compound & space group & case & theory & result & measured \\
\hline
triclinic CdSnP$_{8}$ & P$\bar{1}$, no. 2 & - & r²SCANh & theoretical band gap 0.24 eV & - \\
A15 Mo$_{3}$Ga & - & - & DFT-PBEsol & density of states within about 0.2 eV of the Fermi level 0.455 states/eV per atom & - \\
orthorhombic Ca$_{2}$MgWN$_{4}$ & Pmn2$_{1}$, no. 31 & holes & r²SCAN + spin-orbit coupling & highest power factor over relaxation time (300 K) 7.1 ×10¹⁰ W/(m K² s); highest power factor over relaxation time (600 K) 15 ×10¹⁰ W/(m K² s); highest power factor over relaxation time (900 K) 19 ×10¹⁰ W/(m K² s) & - \\
Ca3Pd2 & R-3 & at 300 K & DFT (r2SCAN) & cubic forces at classical thermal displacements percent of harmonic 19; four phonon percent of heat carrying phonons scattering 6; tunnelling percent of conductivity 14 & - \\
trigonal dimagnesium silicate & P$\bar{3}$m1, no. 164 & boron-for-silicon substitution (BSi), 1 in every 6 substituted & DD-r²SCANH & theoretical widest gap near the Fermi level 5.240 eV; theoretical gap between filled and empty levels 3.331 eV; net spin moment of the cell 1 μB; largest spin moment on one atom 0.311 μB & undoped Mg2SiO4 (Pnma): optical gap = 8.4 eV (optical absorption and reflectivity) \\
trigonal Nb$_{3}$PoI$_{7}$ & P3m1, no. 156 & - & r²SCAN+rVV10 & energy above hull 0.0 meV/atom; cohesive energy 3.62 eV/atom; density 6.35 g/cm³; formation energy with spin-orbit coupling -0.595 eV/atom & - \\
orpiment (As2S3) & P21/c & Sn on As's site, site 4e at 0.38 0.18 0.01, in the growth that favours it most & r²SCAN+rVV10 with HSE06 band edges & formation energy with Fermi level in mid gap 0.97 eV & - \\
In(101)/single-layer GaS junction & - & - & r²SCAN+rVV10 & unrelaxed work of separation 0.302 J/m²; spacing 3.381 Å; work function of the contact 3.942 eV; change of vacuum level on adding the sheet 0.085 eV & - \\
orthorhombic Ba$_{3}$CrN$_{3}$ & Cmcm, no. 63 & - & DFT (r2SCAN) & volume 21.0 Å³ per atom & - \\
tetragonal copper(I) tetrathiophosphate & I$\bar{4}$2m, no. 121 & - & DFT (r2SCAN) & electron density of states mass 1.1 m_e; effective density of conduction states at 300 K 2.9e+19 per cm³; distance to the next conduction band 1.06 eV; hole mass 0.84 m_e; hole density of states mass 2.0 m_e; effective density of valence states at 300 K 7.2e+19 per cm³ & - \\
tetragonal Be(NO$_{3}$)$_{2}$·4H$_{2}$O & I$\bar{4}$2d, no. 122 & - & r²SCAN+rVV10 & electrons per atom (filled shells, N 2p) 1.8; band centre from the valence band top (filled shells, N 2p) -7.55 eV; electrons per atom (filled shells, H 1s) 0.4; band centre from the valence band top (filled shells, H 1s) -7.44 eV; electrons per atom (filled shells, O 2p) 4.7; band centre from the valence band top (filled shells, O 2p) -3.63 eV & - \\
monoclinic MgNb$_{2}$Se$_{4}$ & C2/m, no. 12 & - & DFT (r2SCAN) & elastic constant (C44) 54.7 GPa; elastic constant (C55) 40.1 GPa; elastic constant (C66) 24.7 GPa; elastic constant (C15) -6.4 GPa; elastic constant (C25) 5.7 GPa; elastic constant (C35) -7.4 GPa & - \\